## GdYb2VO6 (No. 12)
r2SCAN+U results
electrons per atom (filled shells, Yb 4f): 13.5
band centre from the Fermi level (filled shells, Yb 4f): -1.12 eV
electrons per atom (filled shells, V 3d): 2.9
band centre from the Fermi level (filled shells, V 3d): -4.32 eV
electrons per atom (filled shells, O 2p): 4.9
band centre from the Fermi level (filled shells, O 2p): -4.41 eV

## YCu4ZnGa2 (No. 166)
DFT (r2SCAN) results
elastic constant (C11): 190 GPa
elastic constant (C12): 94.1 GPa
elastic constant (C13): 68.1 GPa
elastic constant (C33): 133 GPa
elastic constant (C44): 36.7 GPa
elastic constant (C14): -23.5 GPa

## Ti3C2O (No. 12)
DFT (r2SCAN) results
shear modulus: 174 GPa
Young's modulus: 424 GPa
Poisson ratio: 0.22
density: 5.07 g/cm³
hydrostatic bulk modulus: 250 GPa
universal anisotropy index: 0.00

## Zr6Co23 (No. 225)
DFT (r2SCAN) results
magnetic moment: 1.15 μB per atom

## Ba6Y2Co4O15 (No. 13)
r2SCAN+U results
volume: 16.2 Å³ per atom

## Hf6N (No. 51)
DFT (r2SCAN) results
density: 13.14 g/cm³
energy above competing phases: 19 meV/atom
cohesive energy: 6.73 eV/atom
states at Fermi level: 0.44 per eV per atom

## NaBa2Nb5O15 (P4bm)
hybrid DFT (HSE06) results
formation energy: -2.87 eV per atom

## TlIrO3 (R-3)
r2SCAN+rVV10 results
elastic constant (C15): 4.1 GPa

## Na6HgBr6Cl2 (No. 225)
r2SCAN+SOC results
valence spin splitting: 0.00 meV
valence spin splitting coefficient α: 0.00 eV Å
conduction spin splitting: 0.00 meV
conduction spin splitting coefficient α: 0.00 eV Å

## Zn4P6N12S (No. 217), sulfur antisite on the zinc site
hybrid DFT (HSE06) results
transition level above valence band (0/-1): 2.52 eV
transition level below conduction band (0/-1): 3.31 eV
transition level above valence band (-1/-2): 2.86 eV
transition level below conduction band (-1/-2): 2.97 eV

## Mg2Pd5Cd (No. 55)
DFT (r2SCAN) results
density: 9.12 g/cm³
energy above competing phases: 2 meV/atom
cohesive energy: 3.68 eV/atom
states at Fermi level: 0.34 per eV per atom

## Co3Zn (No. 187)
DFT (r2SCAN) results
density of states within about 0.2 eV of the Fermi level: 0.820 states/eV per atom
mean Fermi velocity: 2.845 10⁵ m/s
spin polarisation near the Fermi level: -65.10 %
largest spin moment on one atom: 1.906 μB

## TaIr (No. 221)
DFT (r2SCAN) results
volume: 16.3 Å³ per atom
observed: TaIr (Pmma): volume = 15.47 Å³/atom (diffraction)

## La2GeTe7 (No. 35)
vdW-DF-cx results
volume: 30.7 Å³ per atom

## WMo2CrC4 (No. 8)
optB88-vdW results
remark: doubtful: it includes the strain energy of another functional's geometry
formation energy: -0.19 eV per atom

## BiMnRhO6 (No. 102)
r2SCAN+U results
states at Fermi level with spin-orbit coupling: 0.46 per eV per atom

## Ga_Ge or Ga_Si at the Si0.75Ge0.25/Si(110) interface, 1.19×10¹⁴ per cm²
DFT (r2SCAN) results
remark: the alloy is an ordered stand-in
energy relative to the main interface site (in place of Si, in the second atomic layer of Si0.75Ge0.25): 0.00 eV
energy relative to the main interface site (in place of Ge, in the interior of Si0.75Ge0.25): 0.01 eV
energy relative to the main interface site (in place of Si, in the interior of Si0.75Ge0.25): -0.01 eV

## FrHBr2 (No. 15)
r2SCAN+rVV10 results
field gradient Vzz (Br): 30.3 ×10²¹ V/m²
field gradient's asymmetry (Br): 0.10
quadrupole coupling size (Br): 226 MHz
highest NQR line (Br): 113 MHz

## YPdSb (No. 186)
DFT (r2SCAN) results
mean Bader charge (Y): 1.72 e
mean Bader charge (Pd): -0.93 e
mean Bader charge (Sb): -0.79 e

## lithium chlorite (LiClO2) (No. 138)
r2SCAN+rVV10 results
remark: elastically unstable
density: 2.26 g/cm³

## Y4Pd15In (P4/mmm)
DFT (r2SCAN) results
resistivity times mean free path along worst axis: 27.7 ×10⁻¹⁶ Ω m²

## Na2Fe2OSe2 (I4/mmm)
WC results
magnetic moment: 1.14 μB per atom

## Mg2RhPd9 (No. 123)
r2SCAN+SOC results
magnetic anisotropy constant: 0.13 MJ/m³
magnetic anisotropy energy: 0.14 meV per magnetic atom

## Ba2Ca3Ag2 (C2/m)
DFT (r2SCAN) results
bulk modulus: 19 GPa